Simulation summary

Fe6Ga2B in P-62m | DFT (r2SCAN) | volume 11.6 Å³ per atom
zinc-blende BeS in F-43m | HSE06+D3 | volume 13.8 Å³ per atom
Sc2Pt5Ga in #55 | DFT (r2SCAN) | volume 15.8 Å³ per atom
MgCd2Se3 in #9 | DFT (PBEsol) | volume 27.4 Å³ per atom
brownmillerite-type Ca2MnGaO5 in #46 | r²SCAN+U | volume 12.3 Å³ per atom
TbMgGa in #189 | r²SCAN+rVV10 | volume 22.3 Å³ per atom
RbRh(SO4)2 in C2/m | DFT (r2SCAN) | volume 14.1 Å³ per atom
SrB2O4 in #60 | DFT (r2SCAN) | volume 12.3 Å³ per atom [experiment: volume = 12.26 Å³/atom (293 K, diffraction)]
TaHf2S4Se2 in P3m1 | rev-vdW-DF2 | volume 22.5 Å³ per atom
Nb3WMo4 in P4/mmm | DFT (r2SCAN) | volume 16.4 Å³ per atom
Mn2CoGa in #225 | DFT (r2SCAN) | volume 13.0 Å³ per atom
C2As2F12N2Te4 in #14, at 4 GPa | r²SCAN+D3(BJ) | volume 15.8 Å³ per atom
Ba3SrTi4O12 in I4mm | DFT (r2SCAN) | volume 12.7 Å³ per atom
Cs8AgAu3Bi4 in #12 | DFT (r2SCAN) | volume 44.5 Å³ per atom
2H-CuAlO2, +1.5% biaxial strain in the (10-10) plane | DFT (PBEsol) | volume 10.2 Å³ per atom [experiment: unstrained CuAlO2 (P63/mmc): volume = 9.99 Å³/atom (diffraction)]
RbNa2LaI6 in #146 | SevenNet-l3i5+D3(BJ) (machine-learned potential) | volume 42.4 Å³ per atom
NaReO4 in #88 | DFT (r2SCAN) | volume 13.8 Å³ per atom
SnZnSeTe in #186 | vdW-DF | volume 34.5 Å³ per atom
C8H24Cl2AgN4O8 in #2 | rVV10 | volume 9.0 Å³ per atom
SnHgS2 in #166 | DFT (LDA) (remark: doubtful: it relaxed to a cell whose proportions differ from the given one's by over 8%) | volume 23.1 Å³ per atom
SrCo2Si in #194 | DFT (r2SCAN) | volume 19.4 Å³ per atom
Cd2MgS2Te in Imm2 | DFT (r2SCAN) | volume 27.6 Å³ per atom
CaCu2GaGe in #44 | DFT (r2SCAN) | volume 17.4 Å³ per atom
ordered Hf0.5Ti0.5Te2 in #10 | r²SCAN+D3(BJ) | volume 28.9 Å³ per atom